First-principles data

hexagonal Cl9Cs3V2 (space group P63/mmc, hexagonal) / r2SCAN+U+rVV10 / ΘCW -0.83 K
double perovskite La2MnO6Ti / r2SCAN+U / ΘCW -20 K
triclinic C20H14MnO10 (space group P-1, triclinic) / r2SCAN+rVV10 / ΘCW -1.2 K
MgCoZn2 (space group I4/mmm) / r2SCAN / ΘCW 348 K
MnAl2Cl8 (space group C2/c) / r2SCAN+U+rVV10 / ΘCW -1.2 K
tetragonal NiO6RhSr2 (space group I4/m, tetragonal) / r2SCAN+U / ΘCW 100 K
monoclinic CoF8Sb2 (space group C2/m, monoclinic) / r2SCAN+U+rVV10 / ΘCW -0.80 K
monoclinic CoKS3Ti (space group P21/m, monoclinic) / r2SCAN / ΘCW -243 K
FrZnCrF6 (space group Imma) / r2SCAN+U / ΘCW -2.3 K
triclinic AgCl8IrLi2 (space group P-1, triclinic) / r2SCAN / ΘCW 30 K
monoclinic FeLiO8W2 (space group C2/c, monoclinic) / r2SCAN+U / ΘCW -49 K [observed: Curie-Weiss temperature = -69.5 K (from the magnetic susceptibility, on a polycrystal)]